DFT results

| Formula | Symmetry | System | Theory | Result | expt. |
|---|---|---|---|---|---|
| Ba2SrIr3O12 | Cm | - | DFT-r2SCAN | energy above the convex hull 34 meV/atom; cohesive energy 5.02 eV per atom; density of states at the Fermi level 0.35 per eV per atom; bare Sommerfeld coefficient 14.8 mJ/(mol K²); density 7.54 g/cm³; SOC-corrected formation energy -1.638 eV per atom | - |
| Fe12CoGe3 | Pm-3m | - | DFT-r2SCAN | energy above the convex hull 64 meV/atom; cohesive energy 4.55 eV per atom; density of states at the Fermi level 0.68 per eV per atom; bare Sommerfeld coefficient 25.6 mJ/(mol K²); density 8.19 g/cm³ | - |
| Sr2LaZn2 | P4/mbm | - | DFT-r2SCAN | energy above the convex hull 100 meV/atom; cohesive energy 2.23 eV per atom; density of states at the Fermi level 0.74 per eV per atom; bare Sommerfeld coefficient 8.70 mJ/(mol K²); density 4.54 g/cm³ | - |
| Sn3IrS8 | C2/m | - | r2SCAN+rVV10 | vibrational contribution to the entropy at 50 K 37 J/(mol K); vibrational contribution to the entropy at 100 K 104 J/(mol K); vibrational contribution to the entropy at 200 K 241 J/(mol K); vibrational contribution to the entropy at 298 K 343 J/(mol K); vibrational contribution to the entropy at 600 K 540 J/(mol K); vibrational contribution to the entropy at 1000 K 691 J/(mol K) | - |
| Sc5AgZn4 | P4/mmm | - | DFT-r2SCAN | energy above the convex hull 0.0 meV/atom; cohesive energy 3.27 eV per atom; density of states at the Fermi level 0.74 per eV per atom; bare Sommerfeld coefficient 17.4 mJ/(mol K²); density 5.26 g/cm³ | - |
| Cr4RuPt | F-43m | - | DFT-r2SCAN | energy above the convex hull 281 meV/atom; cohesive energy 4.20 eV per atom; density of states at the Fermi level 0.53 per eV per atom; bare Sommerfeld coefficient 7.50 mJ/(mol K²); density 11.37 g/cm³; SOC-corrected formation energy 0.122 eV per atom | - |
| Rb3Np2ZrS6 | C2/m | - | r2SCAN+rVV10 | energy above the convex hull 31 meV/atom; cohesive energy 4.91 eV per atom; density of states at the Fermi level 0.30 per eV per atom; bare Sommerfeld coefficient 8.6 mJ/(mol K²); density 5.23 g/cm³; SOC-corrected formation energy -1.812 eV per atom | - |
| Tl2MnNpTe4 | P2/m | - | r2SCAN+rVV10 | energy above the convex hull 51 meV/atom; cohesive energy 3.57 eV per atom; density of states at the Fermi level 0.15 per eV per atom; bare Sommerfeld coefficient 2.88 mJ/(mol K²); density 7.76 g/cm³; SOC-corrected formation energy -0.640 eV per atom | - |
| Ni2In | - | - | DFT-r2SCAN | excess volume relative to the pure elements -13.77 %; ΔfH -3.00 kJ/mol; decomposition energy (compound minus competing phases) 39.93 kJ/mol | - |
| Hf3Ti2Ge3 | P63/mcm | - | DFT-r2SCAN | energy above the convex hull 0.0 meV/atom; cohesive energy 5.82 eV per atom; density of states at the Fermi level 0.43 per eV per atom; bare Sommerfeld coefficient 8.08 mJ/(mol K²); density 10.02 g/cm³; SOC-corrected formation energy -0.811 eV per atom | - |
| CoAu5 | P4/mmm | - | DFT-r2SCAN | energy above the convex hull 65 meV/atom; cohesive energy 3.57 eV per atom; density of states at the Fermi level 0.36 per eV per atom; bare Sommerfeld coefficient 5.04 mJ/(mol K²); density 17.38 g/cm³; SOC-corrected formation energy 0.059 eV per atom | - |
| YSc3Pt4Sb4 | P-43m | - | DFT-PBEsol | mean linear expansion coefficient α at 300 K 8.878 ×10⁻⁶ K⁻¹; heat-capacity-weighted average of the mode Grüneisen parameters at 300 K 1.769; molar heat capacity at constant pressure and 300 K 288.5 J/(mol K); standard entropy at 298.15 K 425.8 J/(mol K); linear birefringence (e-ray index minus o-ray index) 0.000 | - |
| chalcopyrite InGaP2 | I-42d | - | DFT-r2SCAN | vibrational contribution to the entropy at 50 K 12.4 J/(mol K); vibrational contribution to the entropy at 100 K 36.8 J/(mol K); vibrational contribution to the entropy at 200 K 81.2 J/(mol K); vibrational contribution to the entropy at 298 K 114.4 J/(mol K); vibrational contribution to the entropy at 600 K 180.0 J/(mol K); vibrational contribution to the entropy at 1000 K 230.0 J/(mol K) | - |
| La4Ni2Al5 | P2/m | - | DFT-r2SCAN | energy above the convex hull 237 meV/atom; cohesive energy 4.21 eV per atom; density of states at the Fermi level 0.71 per eV per atom; bare Sommerfeld coefficient 18.5 mJ/(mol K²); density 5.13 g/cm³ | - |
| LaAuSn | F-43m | - | DFT-PBEsol | lowest zone-center optical phonon frequency (negative if imaginary) 110.6 cm⁻¹; mean linear expansion coefficient α at 300 K 11.16 ×10⁻⁶ K⁻¹; heat-capacity-weighted average of the mode Grüneisen parameters at 300 K 1.783; molar heat capacity at constant pressure and 300 K 74.46 J/(mol K); standard entropy at 298.15 K 134.31 J/(mol K) | - |
| CoAl3O6 | Pc | - | r2SCAN, harmonic, at constant volume | Cv (r2SCAN, harmonic, T = 298 K) 158 J/(mol K) | - |
| Sr2Ag2In | C2/c | - | DFT-r2SCAN | energy above the convex hull 1 meV/atom; cohesive energy 2.74 eV per atom; density of states at the Fermi level 0.62 per eV per atom; bare Sommerfeld coefficient 7.35 mJ/(mol K²); density 5.93 g/cm³ | - |
| PaS2I | Pmmn | - | r2SCAN+rVV10 | heat capacity Cv at 50 K 34.4 J/(mol K); heat capacity Cv at 100 K 62.4 J/(mol K); heat capacity Cv at 200 K 86.4 J/(mol K); heat capacity Cv at 298 K 93.2 J/(mol K); heat capacity Cv at 600 K 98.0 J/(mol K); heat capacity Cv at 1000 K 99.2 J/(mol K) | - |
| Au4Al3Sn | Pmm2 | - | DFT-r2SCAN | energy above the convex hull 102 meV/atom; cohesive energy 3.70 eV per atom; density of states at the Fermi level 0.27 per eV per atom; bare Sommerfeld coefficient 5.04 mJ/(mol K²); density 11.27 g/cm³; SOC-corrected formation energy -0.260 eV per atom | - |
| beta′-Mg9Si5 | - | - | DFT-r2SCAN | heat capacity Cv at 50 K 52 J/(mol K); heat capacity Cv at 100 K 171 J/(mol K); heat capacity Cv at 200 K 281 J/(mol K); heat capacity Cv at 298 K 316 J/(mol K); heat capacity Cv at 600 K 340 J/(mol K); heat capacity Cv at 1000 K 346 J/(mol K) | - |
| CoInSn4 | C2/c | - | DFT-r2SCAN | energy above the convex hull 119 meV/atom; cohesive energy 3.25 eV per atom; density of states at the Fermi level 0.42 per eV per atom; bare Sommerfeld coefficient 5.94 mJ/(mol K²); density 7.55 g/cm³; SOC-corrected formation energy 0.120 eV per atom | - |
| FeAl3 | P4_2/mnm | - | DFT-r2SCAN | vibrational contribution to the entropy at 50 K 3.2 J/(mol K); vibrational contribution to the entropy at 100 K 17.2 J/(mol K); vibrational contribution to the entropy at 200 K 54.8 J/(mol K); vibrational contribution to the entropy at 298 K 86.0 J/(mol K); vibrational contribution to the entropy at 600 K 150.0 J/(mol K); vibrational contribution to the entropy at 1000 K 199.6 J/(mol K) | - |
| ZnSn | P6_3/mmc | - | DFT-r2SCAN | energy above the convex hull 110 meV/atom; cohesive energy 2.26 eV per atom; density of states at the Fermi level 0.37 per eV per atom; bare Sommerfeld coefficient 1.76 mJ/(mol K²); density 7.02 g/cm³; SOC-corrected formation energy 0.112 eV per atom | - |
| Ba6RhPd2Pt | R3 | - | DFT-r2SCAN | energy above the convex hull 63 meV/atom; cohesive energy 3.61 eV per atom; density of states at the Fermi level 0.61 per eV per atom; bare Sommerfeld coefficient 14.3 mJ/(mol K²); density 5.71 g/cm³; SOC-corrected formation energy -0.437 eV per atom | - |
| CaLaCoNbO6 | Pc | - | r2SCAN+U | vibrational contribution to the entropy at 50 K 13 J/(mol K); vibrational contribution to the entropy at 100 K 53 J/(mol K); vibrational contribution to the entropy at 200 K 141 J/(mol K); vibrational contribution to the entropy at 298 K 214 J/(mol K); vibrational contribution to the entropy at 600 K 368 J/(mol K); vibrational contribution to the entropy at 1000 K 491 J/(mol K) | - |
| LaNi2GeSb | P4/nmm | - | r2SCAN+rVV10, harmonic, at constant volume | Cv (r2SCAN, harmonic, T = 298 K) 118.5 J/(mol K) | - |
| Y2CuAu | Fm-3m | - | DFT-PBEsol | lowest zone-center optical phonon frequency (negative if imaginary) 60.87 cm⁻¹; mean linear expansion coefficient α at 300 K 12.80 ×10⁻⁶ K⁻¹; heat-capacity-weighted average of the mode Grüneisen parameters at 300 K 1.754; molar heat capacity at constant pressure and 300 K 101.40 J/(mol K); standard entropy at 298.15 K 188.16 J/(mol K) | - |
| SrYCuTe2Se | Cmcm | - | r2SCAN+rVV10 | heat capacity Cv at 50 K 69.6 J/(mol K); heat capacity Cv at 100 K 118.2 J/(mol K); heat capacity Cv at 200 K 140.4 J/(mol K); heat capacity Cv at 298 K 145.2 J/(mol K); heat capacity Cv at 600 K 148.8 J/(mol K); heat capacity Cv at 1000 K 149.4 J/(mol K) | - |
| alpha-Sc | - | - | DFT-PBEsol | mean linear expansion coefficient α at 300 K 8.905 ×10⁻⁶ K⁻¹; heat-capacity-weighted average of the mode Grüneisen parameters at 300 K 0.876; molar heat capacity at constant pressure and 300 K 25.10 J/(mol K); standard entropy at 298.15 K 34.00 J/(mol K) | linear thermal expansion coefficient 10.26 10⁻⁶/K (hcp (α), 298 K, average over directions), Grüneisen parameter 1.16 (hcp (α), 298 K), heat capacity 6.09 cal/(mol K) (close-packed hexagonal), standard entropy 34.78 J/(mol K) (298 K) |
| Nb2FeZn | Cmmm | - | PBEsol+DMFT | coefficient of the T-linear term in the electronic heat capacity 14.072 mJ/(mol K²) | - |
| La4CoBiSb | Amm2 | -1.5% uniaxial strain parallel to [100] | PBEsol+DMFT | coefficient of the T-linear term in the electronic heat capacity 13.272 mJ/(mol K²) | - |
| orthorhombic Ag3Sn | - | - | DFT-r2SCAN | energy above the convex hull 19 meV/atom; cohesive energy 2.95 eV per atom; density of states at the Fermi level 0.26 per eV per atom; bare Sommerfeld coefficient 2.48 mJ/(mol K²); density 9.76 g/cm³; SOC-corrected formation energy 0.021 eV per atom | density 9.83 g/cm³ (aged filings), formation enthalpy -18.8 kJ/mol (extrapolated from measurements at 327 to 427 K, at 298 K, by electromotive force measurements) |